DFT results

1. glassy Ge₀.₄₄Si₀.₂₃Te₀.₂Se₀.₁₃: r²SCAN+rVV10 (remark: a learned potential made the glass) vibrational entropy at 300 K 4.28 k_B per atom, zero-point energy 33.8 meV/atom
2. Ga1 Hf1 Te1 (P4/nmm): r²SCAN energy above hull 120 meV/atom, cohesive energy 4.45 eV/atom, states at Fermi level 0.43 per eV per atom, unenhanced Sommerfeld coefficient 3.00 mJ/(mol K²), density 9.70 g/cm³, formation energy with spin-orbit coupling -0.623 eV/atom
3. Ni7 S16 (R-3), double counting: fixed, kelvin: 600: PBEsol+DMFT at 600 K with a fixed double counting magnetic ions' share of the states at the poorer edge of the gap by DMFT, taken as 0 if there is no gap or a wide band sets it 0.00 %, electronic heat capacity coefficient by DMFT 71 mJ/(mol K²)
4. Ba2 S2 Se2 U1 (I4/mmm): r²SCAN+rVV10 energy above hull 54 meV/atom, cohesive energy 5.26 eV/atom, states at Fermi level 0.26 per eV per atom, unenhanced Sommerfeld coefficient 4.27 mJ/(mol K²), density 5.45 g/cm³, formation energy with spin-orbit coupling -2.115 eV/atom
5. Bi2 Pd1 (Fm-3m): PBEsol+DMFT electronic heat capacity coefficient γ 2.349 mJ/(mol K²) [observed: Bi2 Pd1 (I4/mmm): Sommerfeld coefficient 7.38 mJ/(mol K²) (at a low temperature, by relaxation calorimetry, on a single crystal)]
6. Al9 La1 Rh2 (P6/mmm): r²SCAN energy above hull 63 meV/atom, cohesive energy 4.51 eV/atom, states at Fermi level 0.27 per eV per atom, unenhanced Sommerfeld coefficient 7.7 mJ/(mol K²), density 4.42 g/cm³
7. Ca3 In2 O6 (Pmc2₁): self-consistent phonons (a learned potential corrected by r²SCAN, on DFT's structure as the potential relaxed it when warm) temperature from which it is stable by SCPH in a potential corrected to r2SCAN 0.0 K, anharmonicity σ, without zero-point motion, at 300 K by SCPH in a potential corrected to r2SCAN 0.21, static frequency of the softest mode that doubles the cell at 300 K by SCPH in a potential corrected to r2SCAN 84 cm⁻¹, static frequency of the lowest optical mode at Γ at 300 K by SCPH in a potential corrected to r2SCAN 40 cm⁻¹, lowest static frequency in the superlattice at 300 K by SCPH in a potential corrected to r2SCAN 40 cm⁻¹, vibrational entropy at 300 K by SCPH in a potential corrected to r2SCAN 230 J/(mol K)
8. Nb1 Ni6 Zn5 (P2/m): r²SCAN energy above hull 32 meV/atom, cohesive energy 3.70 eV/atom, states at Fermi level 0.44 per eV per atom, unenhanced Sommerfeld coefficient 12.6 mJ/(mol K²), density 8.85 g/cm³
9. L12 LaPd3 (Pm-3m): r²SCAN electron phonon coupling lambda 0.13, three lowest branches share of lambda 39 %, superconducting temperature 0.00 K, superconducting temperature anisotropic 0.00 K, Sommerfeld coefficient with phonon enhancement 2.5 mJ/(K² mol of formula units), states of both spins at Fermi level 0.23 per eV per atom [observed: Sommerfeld coefficient 1.674 mJ/(mol K²) (AuCu3 type, fit including spin-fluctuation T^2 ln T term, low-temperature heat capacity)]
10. alpha-NaAlH₄: r²SCAN isochoric heat capacity (50 K) 15.6 J/(mol K), isochoric heat capacity (100 K) 36.0 J/(mol K), isochoric heat capacity (200 K) 58.8 J/(mol K), isochoric heat capacity (298 K) 76.8 J/(mol K), isochoric heat capacity (600 K) 111.0 J/(mol K), isochoric heat capacity (1000 K) 130.8 J/(mol K) [observed: heat capacity 85.5 J/(mol K)]
11. Li4Hg (I4/m): r²SCAN energy above hull 0.0 meV/atom, cohesive energy 1.59 eV/atom, states at Fermi level 0.37 per eV per atom, unenhanced Sommerfeld coefficient 4.35 mJ/(mol K²), density 4.29 g/cm³, formation energy with spin-orbit coupling -0.264 eV/atom
12. In1 Sc7 (Fm-3m): r²SCAN lowest optical phonon at the zone centre (negative if imaginary) 83.18 cm⁻¹, mean linear thermal expansion coefficient at 300 K 10.02 10⁻⁶/K, mean Grüneisen parameter at 300 K 1.037, heat capacity at constant pressure at 300 K 200.00 J/(mol K), entropy at 298.15 K 290.96 J/(mol K)